Simulation summary

Q: What does hybrid DFT (HSE06) give for AuGaS2 (Fdd2)?
A: The calculated least direct gap is 2.99 eV, the calculated band gap with spin-orbit coupling is 2.52 eV and the calculated least direct gap with spin-orbit coupling is 2.97 eV.

Q: What does r²SCAN+rVV10 give for CsCaPSe4 (P21/m)?
A: The calculated least direct gap is 2.07 eV.

Task: estimate the hybrid DFT (HSE06) result for Ba3UVS6 (barium uranium vanadium sulfide) (No. 167).
Answer: calculated least direct gap 2.09 eV

Task: estimate the hybrid DFT (HSE06) result for ZnCo3O7 (zinc cobalt oxide) (No. 148).
Answer: calculated least direct gap 2.33 eV

Q: What does hybrid DFT (HSE06) give for Ti3B8O6N8 (No. 4)?
A: The calculated least direct gap is 3.09 eV.

Q: What does hybrid DFT (HSE06) give for YCuS2 (P212121)?
A: The calculated least direct gap is 2.10 eV and the calculated band gap with spin-orbit coupling is 2.09 eV.

Task: estimate the hybrid DFT (HSE06) result for ZnMnSnF6 (P-31c).
Answer: calculated least direct gap 4.79 eV and calculated band gap with spin-orbit coupling 4.07 eV

Q: What does hybrid DFT (HSE06) give for C11H10Cl2N2O4 (No. 2)?
A: The calculated least direct gap is 3.25 eV and the calculated band gap with spin-orbit coupling is 3.23 eV.

Q: What does hybrid DFT (HSE06) give for Ca5Al2Si3O14 (No. 15)?
A: The calculated least direct gap is 6.59 eV.

Q: What does hybrid DFT (HSE06) give for GdHoAg2O4 (gadolinium holmium silver oxide) (No. 164) (remark: 4f levels left out)?
A: The calculated least direct gap is 3.87 eV.

Task: estimate the hybrid DFT (HSE06) result for TlCuPu2O8 (Cmmm).
Answer: calculated least direct gap 0.93 eV

Q: What does hybrid DFT (HSE06) give for GeVSe3 (P-1)?
A: The calculated least direct gap is 1.81 eV.

Q: What does hybrid DFT (HSE06) give for CaAg2S2 (calcium silver sulfide) (No. 164)?
A: The calculated least direct gap is 1.86 eV.

Q: What does DFT (r2SCAN) give for NaGaPH (No. 156)?
A: The calculated least direct gap is 2.73 eV.

When Ga3AlN4 (alloy, P63mc) is measured, the band gap is 3.95 eV (film, 106 nm, 300 K, spectroscopic ellipsometry).
Q: What does hybrid DFT (HSE06) give for Ga3AlN4 (gallium aluminum nitride) (No. 6)?
A: The calculated least direct gap is 3.72 eV.

Q: What does hybrid DFT (HSE06) give for TlCaBiCl6 (thallium calcium bismuth chloride) (No. 163)?
A: The calculated least direct gap is 4.44 eV, the calculated band gap with spin-orbit coupling is 3.21 eV and the calculated least direct gap with spin-orbit coupling is 3.21 eV.

Q: What does hybrid DFT (HSE06) give for BaHg3Sc2Ru2O12 (No. 201)?
A: The calculated least direct gap is 1.48 eV.

Task: estimate the GW (G0W0 from r²SCAN) result for CdSiAsP (No. 9).
Answer: calculated least direct gap 1.95 eV, quasiparticle weight at valence top 0.77, quasiparticle weight at conduction bottom 0.80, calculated band gap with spin-orbit coupling 1.93 eV and calculated least direct gap with spin-orbit coupling 1.93 eV

Task: estimate the hybrid DFT (HSE06) result for HgCdSe2 (Cm).
Answer: calculated least direct gap 0.67 eV, calculated band gap with spin-orbit coupling 0.54 eV and calculated least direct gap with spin-orbit coupling 0.54 eV

Q: What does hybrid DFT (HSE06) give for Ce4FeO10 (P2/c)?
A: The calculated least direct gap is 2.21 eV.

Task: estimate the hybrid DFT (HSE06) result for Sr2FeO3Br (No. 129).
Answer: calculated least direct gap 3.94 eV

Task: estimate the hybrid DFT (HSE06) result for C13H12BrF3O2 (No. 4).
Answer: calculated least direct gap 4.13 eV and calculated band gap with spin-orbit coupling 4.10 eV

Q: What does hybrid DFT (HSE06) give for FeSb3O7 (No. 20)?
A: The calculated least direct gap is 0.53 eV.

Q: What does r²SCAN+U give for Cs3Y3PuO8 (cesium yttrium plutonium oxide) (No. 166)?
A: The calculated least direct gap is 2.06 eV and the calculated band gap with spin-orbit coupling is 1.76 eV.